Crystal & Symmetry & Method & Electronic specific heat coefficient γ [mJ/(mol K²)] & measured \\
\hline
CaPd$_{2}$As$_{2}$ (calcium palladium arsenide) & I4/mmm & PBEsol with the coupling to phonons & 6.53 & Sommerfeld coefficient 6.5 mJ/(mol K²) (from 0.45 to 4.5 K, from the normal-state heat capacity, on a single crystal) \\
intermetallic TiNb$_{3}$ & Cmcm & PBEsol with the coupling to phonons & 30.29 & Ti0.25Nb0.75 (alloy, Im-3m): Sommerfeld coefficient 10.4 mJ/(mol K²) (low-temperature specific heat) \\
intermetallic PdBi & P6$_{3}$/mmc & PBEsol with the coupling to phonons & 3.40 & PdBi (P21): Sommerfeld coefficient 4.42 mJ/(mol K²) (below 5 K, from the heat capacity, on a single crystal) \\
ScS (scandium monosulfide) & P6$_{3}$/mmc & PBEsol with the coupling to phonons & 3.91 & ScS (Fm-3m): Sommerfeld coefficient 5.16 mJ/(mol K²) (below 9 K, from the specific heat, on a polycrystal) \\